DFT results

- La2PtGe3 in Fmmm, No. 69: r2SCAN mean interband ε2 from 800 to 2500 nm 23
- Ni3Rh2 in Immm, No. 71: r2SCAN shear modulus 106 GPa, Young's modulus 275 GPa, Poisson ratio 0.30, density 10.5 g/cm³, hydrostatic bulk modulus 228 GPa, universal anisotropy index 0.70
- Li5URh6 in Cmmm, No. 65: r2SCAN states at the Fermi level per eV per atom of its element (U 6d) 0.31, states at the Fermi level per eV per atom of its element (U 5f) 0.58, states at the Fermi level per eV per atom of its element (Rh 4d) 0.54
- Cu5Sn2Te7 in C2, (001) surface, ending in half a plane of Cu over Te: r2SCAN+rVV10 tensile surface stress averaged over directions 0.1 N/m
- CoNi6Sb in P4/mmm, No. 123, +0.5% equibiaxial strain in (110): GAM density of states within about 0.2 eV of the Fermi level 1.289 states/eV per atom, spin polarisation near the Fermi level -74.95 %, largest spin moment on one atom 2.060 μB
- Na3Ho3TeS8 in R-3m, No. 166: r2SCAN electron effective mass 0.49 electron masses
- ScRhCoGe in F-43m, No. 216, at 15 GPa: r2SCAN lattice constant a 5.951 Å, density 8.805 g/cm³, mean distance to the nearest neighbour 2.577 Å, mean distance from the Rh site to its 8 nearest neighbours 2.577 Å
- Ag2HgSiSe4 in I-42m, No. 121: HSE06 calculated least direct gap 1.00 eV, calculated band gap with spin-orbit coupling 0.92 eV
- C2H3Cl3GaN in Pnma, No. 62: r2SCAN+rVV10 volume 18 Å³ per atom; vs measured: volume = 18.70 Å³/atom (173 K, diffraction)
- amorphous titanium silicon tantalum oxide (Si/(Ti+Si+Ta) = 0.29, Ta/(Ti+Si+Ta) = 0.14): r2SCAN+rVV10 (remark: a learned potential made the glass) Cahill-Pohl minimum thermal conductivity at 300 K 0.98 W/(m K), Cahill-Pohl minimum thermal conductivity at high temperature 1.1 W/(m K), longitudinal speed of sound 5.14 km/s, transverse speed of sound 2.90 km/s
- RbNaPtF6 in P312, No. 149: r2SCAN volume 18 Å³ per atom
- C8H16N2O8S2 in P2_1/c, No. 14: r2SCAN+rVV10 volume 9 Å³ per atom
- LuRhF7 in P2_1, No. 4: r2SCAN shifted to the HSE06 gap refractive index at long wavelengths 1.76, electronic permittivity 3.08, refractive index at 589 nm 2.00, birefringence at long wavelengths 0.116, birefringence at 589 nm 0.245, onset of direct absorption at 1 per μm 2.32 eV
- FeCoSi in Pnma, No. 62: PBEsol density 7.66 g/cm³
- hexagonal BaAg5(0001) on a cubic BaF2(111) substrate: r2SCAN+rVV10 with HSE06 band edges (remark: this method failed a lab check: a barrier's change between two metals on one substrate) electron barrier 2.19 eV, hole barrier 6.64 eV
- ZnAs2 in P21/c: r2SCAN elastic constant (C44) 24.3 GPa, elastic constant (C55) 40.2 GPa, elastic constant (C66) 42.2 GPa, elastic constant (C15) -4.7 GPa, elastic constant (C25) 5.5 GPa, elastic constant (C35) 0.9 GPa
- ScHfGa4 in Immm, No. 71: r2SCAN volume 17 Å³ per atom
- β-Zn2V2O7 in C2/m, No. 12, Co-on-vanadium substitution (Co_V), 25% Co-doped: PBEsol+DMFT largest lasting moment of a d shell in the paramagnet 0.081 μB, largest instantaneous moment of a d shell 1.396 μB
- CuReO3F2 in P2_1/m, No. 11: r2SCAN electrons per atom (filled shells, F 2p) 5.6, band centre from the valence band top (filled shells, F 2p) -5.23 eV
- PdNi7 in Fm-3m, No. 225, neutral missing Ni atom (VNi) (next to 12 Ni), 32-atom host supercell: r2SCAN density of states within about 0.4 eV of the Fermi level 1.126 states/eV per atom, spin polarisation near the Fermi level -73.34 %, net spin moment of the cell 22.4 μB, largest spin moment on one atom 0.906 μB
- Ca5Ag2Au in I4/mcm, No. 140: r2SCAN electrons per atom (filled shells, Ag 4d) 9.9, band centre from the Fermi level (filled shells, Ag 4d) -5.25 eV, electrons per atom (filled shells, Au 5d) 9.9, band centre from the Fermi level (filled shells, Au 5d) -4.46 eV
- Sc6AlP2Se3 in C2/m, No. 12: r2SCAN permittivity at 633 nm (ε1) 1.3, permittivity at 633 nm (ε2) 9.9
- CaPTe3 in P2_1/c, No. 14: r2SCAN + spin-orbit coupling valence spin splitting 0.00 meV, valence spin splitting coefficient α 0.00 eV Å, conduction spin splitting 0.00 meV, conduction spin splitting coefficient α 0.00 eV Å
- Th3Ir2Ge4 in C2/m, No. 12: r2SCAN formation energy -0.9 eV per atom